First-principles data

| formula | space group | case | method | entropy at 298.15 K [J/(mol K)] | expt. |
|---|---|---|---|---|---|
| D022 Al3Nb | - | - | PET-OMAD-S (machine-learned potential) | 95.28 | - |
| AlB2-type TiB2 | P6/mmm | - | PET-OMAD-S (machine-learned potential) | 27.933 | standard entropy 28.49 J/(mol K) (AlB2 type, 298 K) |
| Os | P63/mmc | - | PBEsol | 31.86 | standard entropy 32.6 J/(mol K) (hcp, 298 K) |
| AlBP2 | R3m, no. 160 | - | PET-OMAD-S (machine-learned potential) | 66.32 | - |
| Ru | - | - | PET-OMAD-S (machine-learned potential) | 26.82 | standard entropy 6.82 cal/(mol K) (298 K, low-temperature calorimetry) |
| KInTe2 | I4/mcm | - | PET-OMAD-S (machine-learned potential) | 190.76 | - |
| Ru3Ni | P-6m2 | - | PBEsol | 113.56 | - |
| alpha-Pd3Nb | - | - | PBEsol | 135.52 | - |
| CuAu-type IrNb | - | - | PBEsol | 72.34 | - |
| D022 Al3Ta | I4/mmm, no. 139 | - | PBEsol | 96.12 | - |
| hexagonal MoP | - | at a pressure of 6 GPa | PBEsol | 39.52 | - |
| ordered Mg0.5Cd0.5S | P3m1, no. 156 | - | PET-OMAD-S (machine-learned potential) | 63.52 | - |
| RuMo | P-6m2 | - | PBEsol | 64.72 | - |
| MoSi2-type Ni2Ta | - | - | PBEsol | 98.55 | - |
| hexagonal Na3Sb | P63/mmc, no. 194 | - | PET-OMAD-S (machine-learned potential) | 169.88 | standard entropy 176.2 J/(mol K) (298 K) |
| MgPb2S3 | P-3m1, no. 164 | - | PBEsol | 232.56 | - |
| Al2InP2As | P3m1, no. 156 | - | PBEsol | 164.52 | - |
| w-BN | P63mc, no. 186 | - | PBEsol | 6.818 | BN (P63/mmc): standard entropy 15 J/(mol K) (298.15 K, evaluated compilation) |
| Zn5Ca | P6/mmm, no. 191 | - | PET-OMAD-S (machine-learned potential) | 224.88 | - |
| Cd2CaAs2 | P-3m1, no. 164 | - | PET-OMAD-S (machine-learned potential) | 201.45 | - |
| Ga2PN | P3m1 | - | PET-OMAD-S (machine-learned potential) | 91.56 | - |
| NiAs-type CuSn | - | - | PBEsol | 78.50 | - |
| CaCN2 | R-3m | - | PET-OMAD-S (machine-learned potential) | 73.00 | standard entropy 81.6 J/(mol K) (F5_1, 298 K) |
| AlH3 | R-3c | - | PET-OMAD-S (machine-learned potential) | 32.916 | standard entropy 30.6 J/(mol K) (at 298.15 K, from the low-temperature heat capacity) |
| SnSi2 | P3m1, no. 156 | - | PBEsol | 83.16 | - |
| BiSnK | P63mc, no. 186 | - | PBEsol | 152.04 | - |
| NiAl | P-6m2 | - | PBEsol | 50.80 | NiAl (cubic, Pm-3m): standard entropy 54.1 J/(mol K) (298 K) |
| Ga3NP2 | P3m1, no. 156 | - | PET-OMAD-S (machine-learned potential) | 150.60 | - |
| AlTi | P-3m1, no. 164 | - | PET-OMAD-S (machine-learned potential) | 55.42 | AlTi (P4/mmm): standard entropy 52.3 J/(mol K) (298 K) |
| Hg2Ca | P6/mmm, no. 191 | - | PBEsol | 152.82 | - |
| tetragonal PdO | - | - | PBEsol | 40.94 | standard entropy 38.9 J/(mol K) (298.15 K) |
| NaHF2 | R-3m | - | PBEsol | 87.52 | standard entropy 90.9 J/(mol K) (298 K) |